Computed values

Na$_4$HoNp$_3$N$_8$ (#12) by r2SCAN (remark: 4f levels left out) → net magnetic moment excluding 4f moments 2 μB per formula unit, magnetisation excluding the 4f contribution 0.10 T, percent spin polarization at the Fermi level excluding 4f moments 100
Sc$_2$SiSe (#166) by r2SCAN → R at λ = 450 nm 37 %, R at λ = 550 nm 39 %, R at λ = 633 nm 44 %, R at λ = 650 nm 45 %
TlCoCrCl6 (C2) by r²SCAN+U+rVV10 → hull distance 41 meV atom⁻¹, theoretical density 3.73 g cm⁻³, formation energy per atom including spin-orbit coupling -1.204 eV atom⁻¹
a-B$_{0.4}$C$_{0.24}$N$_{0.36}$:H (50 at.% H, ρ = 1.810 g/cm³) by r²SCAN+rVV10 (remark: a learned potential made the glass; the glass is under strong stress) → phonon heat capacity C$_v$(100 K) in the harmonic approximation 0.302 J g⁻¹ K⁻¹, phonon heat capacity C$_v$(150 K) in the harmonic approximation 0.534 J g⁻¹ K⁻¹, phonon heat capacity C$_v$(200 K) in the harmonic approximation 0.763 J g⁻¹ K⁻¹, phonon heat capacity C$_v$(250 K) in the harmonic approximation 0.988 J g⁻¹ K⁻¹, phonon heat capacity C$_v$(300 K) in the harmonic approximation 1.21 J g⁻¹ K⁻¹, phonon heat capacity C$_v$(400 K) in the harmonic approximation 1.61 J g⁻¹ K⁻¹
FeVO$_4$ (#12) by r²SCAN+U → average volume per atom 11.7 Å³ per atom [lab value: FeVO4 (Cmcm): volume = 11.86 Å³/atom (diffraction)]
C10H15CaNO9P2 (P-1) by r²SCAN+rVV10 → hull distance 156 meV atom⁻¹, cohesive energy E$_c$ 4.87 eV atom⁻¹, theoretical density 1.78 g cm⁻³
Ba2ScO3Br (P4/nmm) by r2SCAN → V$_{zz}$ at the Sc nucleus 4.22 ×10²¹ V/m², electric field gradient asymmetry η at the scandium nucleus 0.00, magnitude of C$_Q$(Sc) 22.5 MHz, highest ν$_{NQR}$(Sc) 4.81 MHz, V$_{zz}$ at the Br nucleus 4.13 ×10²¹ V/m², electric field gradient asymmetry η at the bromine nucleus 0.00
chalcopyrite Ga$_2$AsP by r2SCAN → hole Fröhlich polaron binding energy 8 meV, Fröhlich binding energy for electrons 4 meV
Sr$_2$Ca$_3$Sb$_4$ (#14) by r²SCAN + SOC (remark: The undoped crystal's own electrons and holes change the coefficient by 10 μV/K or more up to 10¹⁸ per cm³ at 300 K, up to 10²⁰ at 600 K and up to 10²⁰ at 900 K, and the second set's often at heavier doping and lower temperature too. Those values, of which some even have their sign reversed, hang on the gap, and on giving electrons and holes the same relaxation time. r2SCAN usually makes a gap too narrow. HSE06 gives these bands a gap of 0.52 eV) → undoped Seebeck coefficient at 300 K in the density-of-states scattering model 386 μV/K, undoped Seebeck coefficient at 600 K in the density-of-states scattering model 106 μV/K, undoped Seebeck coefficient at 900 K in the density-of-states scattering model -17 μV/K
Li4CdAl3 (P-4m2) by r2SCAN → V$_{zz}$ at the Cd nucleus -1.08 ×10²¹ V/m², electric field gradient asymmetry η at the cadmium nucleus 0.00
MgNiF4 (I41md) by HSE06 → calculated direct band gap 6.36 eV
NiAuGa (Cmcm) by r2SCAN (remark: metallic, and in good metals electrons carry most of the heat) → K/G 3.29, longitudinal elastic wave velocity (v$_l$) 3.95 km s⁻¹, shear sound velocity 1.84 km s⁻¹, v$_m$ 2.07 km s⁻¹, T$_D$ 252 K, κ$_{ph}$,min 0.71 W/m·K
V$_5$Al$_2$ (#12) by r2SCAN → maximum spin moment within an atomic sphere 1.27 μB
CdSnP2 (Pmn21) by r2SCAN → average DOS within approximately ±0.4 eV of the Fermi level 0.041 states/eV per atom, ΔE relative to the I$\bar{4}$2d configuration 62.34 meV atom⁻¹
Bi$_2$OS$_2$ (#36), p-type transport by r²SCAN + SOC (remark: The undoped crystal's own electrons and holes change the coefficient by 10 μV/K or more up to 10¹⁸ per cm³ at 900 K, and the second set's often at heavier doping and lower temperature too. Those values hang on the gap, and on giving electrons and holes the same relaxation time. r2SCAN usually makes a gap too narrow. HSE06 gives these bands a gap of 1.29 eV) → maximum power factor divided by relaxation time at 300 K 6.7 ×10¹⁰ W/(m K² s), maximum power factor divided by relaxation time at 600 K 16 ×10¹⁰ W/(m K² s), maximum power factor divided by relaxation time at 900 K 25 ×10¹⁰ W/(m K² s)
Rh5Bi8 (P-1), (1-10) surface by r²SCAN+rVV10 → surface formation energy 0.85 J/m^2
LaY$_4$Bi$_5$ (#71) by r²SCAN+rVV10 → (ρλ)_max (worst transport axis) 87.1 ×10⁻¹⁶ Ω m²
MnCoB$_2$ (#31) by r2SCAN → logarithmic volume derivative of the magnetic moment 2.47, K 254 GPa
IrAlSi (#38) by r2SCAN → absorption cross section per unit volume of a small sphere in water from 400 to 700 nm 13 μm²/μm³, absorption cross section per unit volume of a small sphere in water from 700 to 1350 nm 7.6 μm²/μm³
HfWGa (#59) by r2SCAN → unscreened free-carrier plasma energy ħω_p 4.49 eV, minimum principal-axis bare plasma energy ħω_p,min 3.38 eV, energy of the lowest-lying plasmon 19.14 eV, opaque-surface solar absorptance α$_{sol}$ 44 %, visible light transmittance of a 10 nm film 24 %, hyperbolic spectral bandwidth Δ(ħω) 0.00 eV
MgCu2-type ZrW$_2$ by r²SCAN+rVV10 → shear modulus μ 94 GPa, Young's modulus of elasticity 248 GPa
Hg5S2Se3 (R3m) by r2SCAN → average volume per atom 28.1 Å³ per atom
BiInIrO$_6$ (#163) by r2SCAN → closest Ir–O contact distance 1.93 angstrom, closest In–O contact distance 2.15 angstrom, closest Bi–O contact distance 2.35 angstrom
Mg$_2$ScPN$_4$ (#31) by r2SCAN → maximum squared thickness-shear coupling factor 19.7 %, maximum e$_{31}$,f of a clamped film 2.04 C/m², largest piezoelectric energy harvesting (PEH) figure of merit 31.7 GPa
Mn6O7F5 (Cm) by r²SCAN+U and HSE06 → max. longitudinal piezo coefficient e 0.37 C/m², largest longitudinal piezoelectric modulus d 3.2 pC/N, highest piezoelectric d constant for shear deformation 3.3 pC/N, magnitude of d$_h$ 2.8 pC/N, maximum longitudinal g coefficient 37.7 mV m/N, maximum thickness-mode electromechanical coupling coefficient k_t² 1.3 %
NiC$_2$N$_4$H$_2$ (#58) by r2SCAN → V$_{zz}$ at the Ni nucleus -2.37 ×10²¹ V/m², electric field gradient asymmetry η at the nickel nucleus 0.42, magnitude of C$_Q$(Ni) 9.27 MHz, highest ν$_{NQR}$(Ni) 4.77 MHz, V$_{zz}$ at the C nucleus -3.26 ×10²¹ V/m², electric field gradient asymmetry η at the carbon nucleus 0.21
Hf$_3$Se (#63) by r2SCAN → DOS at the Fermi level 0.55 per eV per atom
Ta2Cr (I4/mmm) by r2SCAN → elastic stiffness constant C$_{11}$ 360 GPa, elastic stiffness constant C$_{12}$ 127 GPa, elastic stiffness constant C$_{13}$ 148 GPa, elastic stiffness constant C$_{33}$ 328 GPa, elastic stiffness constant C$_{44}$ 60.4 GPa, elastic stiffness constant C$_{66}$ 48.0 GPa
C$_4$H$_5$IN$_2$O (#2), at 4 GPa by HSE06+D3(BJ) (remark: doubtful) → electron effective mass 1.78 m0
AgHfO(AsO$_4$) (#15) by HSE06 → calculated direct band gap 3.71 eV, bandgap calculated with spin–orbit coupling (SOC) 3.67 eV, calculated lowest direct bandgap including spin-orbit interaction 3.67 eV
MgZrRhIn (#216) by r2SCAN → shear modulus μ 49.6 GPa, Young's modulus of elasticity 131 GPa, ν 0.32, theoretical density 7.70 g cm⁻³, K 124 GPa, universal anisotropy index A^U 2.4
AlRuGa (Pmmm) by r2SCAN (remark: without LO-TO splitting) → highest-frequency Γ mode without LO–TO splitting 376 cm^-1